At the PET-OMAD-S (machine-learned potential) level, orthorhombic RuAl$_2$ [Fddd, No. 70] shows a lowest optical phonon at the zone centre (negative if imaginary) of 124.2 cm⁻¹, a mean linear thermal expansion coefficient at 300 K of 8.499 10⁻⁶/K, a mean Grüneisen parameter at 300 K of 1.607, a heat capacity at constant pressure at 300 K of 65.49 J/(mol K) and an entropy at 298.15 K of 66.99 J/(mol K). As measured, RuAl2 (Fddd) has a heat capacity of 62.01 J/(mol K) (orthorhombic TiSi2 type, ceramic, 300 K, laser flash). At the a learned potential, harmonic, on a structure that the potential relaxed and DFT didn't level, monoclinic Na$_4$CaFe$_3$P$_4$O$_{16}$ [Pm, No. 6] shows a ratio of the lowest phonon gap's upper edge to its lower (1 if there is no gap) by a learned potential of 1.04, a zero-point energy by a learned potential of 81.6 meV per atom and a vibrational entropy at 298 K by a learned potential of 524 J/(mol K).